First-principles data

Compound, Symmetry, Case, Functional, Remark, Result
ZnScAlO4, "R3m, No. 160", point defect Co_Zn, "r2SCAN, against HSE06's band edges", -, donor CTL below the CB minimum 3.16 eV; acceptor charge transition level referenced to the VBM 5.00 eV; deepest-level depth for Co 1.93 eV
Ag2HgSnS2Se2, "C2, No. 5", -, GGA-PBEsol, -, average volume per atom 25.6 A^3/atom
Rb2Se2, "P-62m, No. 189", conduction-band electrons, HSE06 + spin-orbit coupling, -, maximum power factor divided by relaxation time at 300 K with a Seebeck coefficient magnitude of at least 100 μV/K 9.5 ×10¹⁰ W/(m K² s)
Ca6ZrS8, "Fm-3m, No. 225", -, optB88-vdW, -, calculated Eg 2.02 eV
Cr(NH3)3Br3, P-1, -, r2SCAN+U+rVV10, -, E above hull 0.0 meV per atom; calculated density 2.91 g/cc
FeSO3, R-3, at 300 K, r2SCAN+U, -, "single-grain lattice thermal conductivity κl (a axis, 100 nm grain) 1.8 W/(m·K); lattice contribution to the thermal conductivity along b within one grain of size 100 nm 1.8 W/(m·K); lattice thermal conductivity along the c axis within a single 100 nm grain 2.0 W/(m·K)"
tetragonal Ba2YCu3O6, "P4/mmm, No. 123", -, r²SCAN, "One compound that might be among its lowest competing phases, Ba14Y7Cu20O42 (from the Materials Project, space group P1, with 83 atoms in its primitive cell), went uncalculated, so the energy above the hull may be too low", E above hull 0.0 meV per atom
SrCuZnGa, "R3m, No. 160", -, r²SCAN, -, interband imaginary permittivity ε″ at 0.5 eV 29; interband imaginary permittivity ε″ at 0.75 eV 34; interband imaginary permittivity ε″ at 1 eV 38; interband imaginary permittivity ε″ at 1.25 eV 17; interband imaginary permittivity ε″ at 1.5 eV 12; interband imaginary permittivity ε″ at 2 eV 6.9
RbNb4Br11, "Pmma, No. 51", -, r2SCAN + spin-orbit coupling, -, spin splitting of the valence band 0.00 meV; valence-band spin-splitting constant 0.00 eV Å; conduction-electron spin splitting 0.00 meV; spin-splitting coefficient αCB 0.00 eV Å
CdSc2S4 thiospinel, -, -, PBE0, -, average volume per atom 22.3 A^3/atom
SnSi4Ge2C3, Cm, -, PET-MAD-S 1.6 (machine-learned potential), -, formation energy from the elements 0.29 eV per atom
La8V7WO32, "P1, No. 1", (100) slab, GGA-PBEsol, may be polar, surface energy 0.48 J/m²
Ba2ZrGeO6, "Fm-3m, No. 225", valence-band holes, r2SCAN + spin-orbit coupling, -, 300 K Seebeck coefficient when doped to 1e+18 carriers per cubic centimeter 743 uV/K; 300 K Seebeck coefficient when doped to 1e+19 carriers per cubic centimeter 545 uV/K; 300 K Seebeck coefficient when doped to 1e+20 carriers per cubic centimeter 349 uV/K; 300 K Seebeck coefficient when doped to 1e+21 carriers per cubic centimeter 164 uV/K
"hexagonal BN(0001)/InP(111)B junction, fit 2", -, -, r2SCAN+rVV10 with HSE06 band edges, -, valence band step from InP to BN -2.15 eV; conduction band step from InP to BN 1.98 eV
Li2LaCeF8, I-4, -, HSE, -, calculated Eg 4.87 eV
Ba2TiVO6, "I41/amd, No. 141", (111) slab, r²SCAN, -, surface energy 1.06 J/m²
Cs2AgCuF6, "I4/mmm, No. 139", -, r2SCAN shifted to the HSE06 gap, -, static index of refraction (electronic only) 2.23; high-frequency dielectric constant ε∞ 4.98; n(589 nm) 4.81; energy at which direct absorption first reaches 1 per micrometre 2.00 eV; calculated excess of the optical onset over the energy gap 0.33 eV; energy at which direct absorption first reaches 10 per micrometre 2.07 eV
zeta-Fe2N-type W2C, -, "(010) slab, outermost layer W2C, subsurface W2C", r²SCAN, -, surface energy 3.50 J/m²
monoclinic Cu2GeS3, -, ε_biax = -0.75% in the (001) plane, PET-OMat-S (machine-learned potential), -, average volume per atom 18.6 A^3/atom
Zr3Ta2CuSn3, P63/mcm, -, r²SCAN, -, magnetic moment per atom 0.00 μB per atom
Y2TiNbGe2, P-4m2, -, r²SCAN, -, intraband plasma frequency 2.59 eV; root-mean-square Fermi velocity 3.36 ×10⁵ m/s; figure of merit ρ0λ 24.9 ×10⁻¹⁶ Ω m²; smallest principal plasma frequency 0.34 eV; highest plasma frequency ωp in any direction 3.17 eV; ρλ product along the best axis 16.8 ×10⁻¹⁶ Ω m²
YSb3O9, "P21/m, No. 11", -, r²SCAN, -, effective mass of electrons 0.42 m_0
Hf5Te4(100)/cubic LaAlO3(110), -, -, r2SCAN+rVV10, this method failed a lab check: work of separation, work of separation W_sep 0.85 J/m²
Ta4Rh5, I4/mmm, -, r²SCAN, -, interband imaginary permittivity ε″ at 0.5 eV 68; interband imaginary permittivity ε″ at 0.75 eV 47; interband imaginary permittivity ε″ at 1 eV 34; interband imaginary permittivity ε″ at 1.25 eV 28; interband imaginary permittivity ε″ at 1.5 eV 29; interband imaginary permittivity ε″ at 2 eV 31
V3InC, "Cmcm, No. 63", -, r²SCAN, -, magnetic moment per atom 0.00 μB per atom
CaMgAgAu, "F-43m, No. 216", -, r²SCAN, -, "Ag 4d orbital occupancy per atom 9.9; silver 4d band centre (filled states only, Fermi level at zero) -5.15 eV; Au 5d orbital occupancy per atom 9.8; gold 5d band centre (filled states only, Fermi level at zero) -4.68 eV"
ZrNi2Ga, -, "(110)-oriented slab, around 8 angstroms thick, outermost gallium swapped out for germanium", HSE, -, calculated Eg 0.00 eV
CdI2-type VI2, P-3m1, -1.5% uniaxial strain along [1-100], LDA, -, average volume per atom 29.7 A^3/atom
Hg4Se3S, "Pmn21, No. 31", conduction-band electrons, r2SCAN + spin-orbit coupling, "The undoped crystal's own electrons and holes change the coefficient by 10 μV/K or more up to 10¹⁸ per cm³ at 300 K, up to 10¹⁹ at 600 K and up to 10¹⁹ at 900 K, and the second set's often at heavier doping and lower temperature too. Those values hang on the gap, and on giving electrons and holes the same relaxation time. r2SCAN usually makes a gap too narrow. HSE06 gives these bands a gap of 0.01 eV", (PF/τ)_max (300 K) 0.98 ×10¹⁰ W/(m K² s); (PF/τ)_max (600 K) 2.5 ×10¹⁰ W/(m K² s); (PF/τ)_max (900 K) 4.7 ×10¹⁰ W/(m K² s)
Ca2Ni4GeSi3, "P-4m2, No. 115", -, r²SCAN, -, CIELAB lightness 79; CIE a* 2; b* coordinate in CIELAB colour space 12; chroma in the CIE L*a*b* colour space 12
Al2TeO6, P42/mnm, -, r2SCAN shifted to the HSE06 gap, -, static index of refraction (electronic only) 1.84; high-frequency dielectric constant ε∞ 3.38; n(589 nm) 1.86; birefringence in the long-wavelength limit 0.078; birefringence Δn at 589 nm 0.078; Abbe's number 53
In2AlGaSe6, "R3m, No. 160", "(2,2) superlattice", rev-vdW-DF2, -, harmonic average of the effective mass of holes over crystal directions 0.822 m_0